First-principles data

With r2SCAN + spin-orbit coupling, we obtain for negative charge carriers (e⁻) in orthorhombic Cs2S2 [Immm] a S at carrier concentration 1e+18 cm⁻³ and T = 600 K of -600 μV/K, a S at carrier concentration 1e+19 cm⁻³ and T = 600 K of -403 μV/K, a S at carrier concentration 1e+20 cm⁻³ and T = 600 K of -213 μV/K and a S at carrier concentration 1e+21 cm⁻³ and T = 600 K of -72 μV/K.
Calculations on trigonal Hf2ZrTiN4(11-20) [P3m1] (6.2 Å thick film) with DFT (PBEsol) yield a D(E) averaged from about 0.2 eV below to about 0.2 eV above E_F of 0.640 states/eV per atom.
With r2SCAN meta-GGA, we obtain for triclinic Sc3NbMn8 [P1] an electronic density of states at the Fermi level N(E_F) of 0.85 per eV per atom.
Calculations on tetragonal RbLiZnS2 [I-4m2] with HSE06 hybrid DFT yield a calculated direct band gap of 3.656 eV.
With r2SCAN meta-GGA, we obtain for tetragonal Mg3Rh2Au [P4/mmm] a mean atoms-in-molecules (AIM) basin volume for Mg of 5.3 Å3, a mean atoms-in-molecules (AIM) basin volume for Rh of 25.2 Å3 and a mean atoms-in-molecules (AIM) basin volume for Au of 26.9 Å3.
Experiment gives CeSn3 (Pm-3m) a bulk modulus of 54 GPa. With PBE+D3, we obtain for CeSn3 [Pm-3m] a bulk modulus B_0 of 67 GPa.
Calculations on NiAs-type NiTe with r2SCAN meta-GGA (remark: without LO-TO splitting) yield a highest Γ-point phonon frequency of 190 cm^-1.
Calculations on cubic RuAl (100)/tetragonal CuBSe2 (110) with r2SCAN+rVV10 (remark: this method failed a lab check: work of separation) yield an interface separation energy of 3.59 J/m^2.
With r2SCAN meta-GGA, we obtain for tetragonal LaAuAl3 [I4mm] a shear modulus μ of 54 GPa and a Young modulus of 135 GPa.
With HSE06 + spin-orbit coupling, we obtain for negative charge carriers (e⁻) in tetragonal Zn2SnGeN4 [I-4] a S at carrier concentration 1e+18 cm⁻³ and T = 300 K of -265 μV/K, a S at carrier concentration 1e+19 cm⁻³ and T = 300 K of -101 μV/K and a S at carrier concentration 1e+20 cm⁻³ and T = 300 K of -27 μV/K.
Calculations on Bi2OSe2 [Cmc21] with r2SCAN+rVV10 and r2SCAN yield a Frohlich constant for electrons of 0.894, an e⁻ polaron binding energy of 24 meV, a polaron-renormalized electron effective mass of 0.38 mₑ, a hole Fröhlich coupling constant of 1.22, a hole polaron stabilization energy of 32 meV and a hole polaron effective mass of 0.79 mₑ.
With r2SCAN+rVV10, we obtain for AlCl4 [C2/m] an averaged Al self-IFC of 175 N/m and an averaged Cl self-IFC of 108 N/m.
With r2SCAN meta-GGA, we obtain for tetragonal Li2AgSbS4 [I-4] a nearest-neighbour Sb–S distance of 2.36 angstrom, a nearest-neighbour Li–S distance of 2.42 angstrom and a nearest-neighbour Ag–S distance of 2.54 angstrom.
Experiment gives GaSe (phase not stated) a band gap of 2.01 eV. With HSE06+D3, we obtain for γ′-GaSe [R-3m] a calculated band-gap energy of 1.76 eV.
Calculations on C18H10BrFNNiS10 [P1] with r2SCAN+rVV10 shifted to the HSE06 gap yield a refractive index extrapolated to infinite wavelength of 2.40, an ε_inf of 5.74, a n(589 nm) of 1.98, a Δn(λ → ∞) of 1.288, a refractive-index anisotropy at 589 nm of 0.532 and a photon energy at which the direct absorption coefficient reaches 1 μm⁻¹ of 0.85 eV.
As measured, AlAsO4 (low-quartz type, P3121) has a bulk modulus of 36 GPa (single crystal, single-crystal X-ray diffraction in diamond-anvil cell). With r2SCAN meta-GGA, we obtain for tetragonal AlAsO4 [I-4] a bulk modulus B_0 of 23 GPa.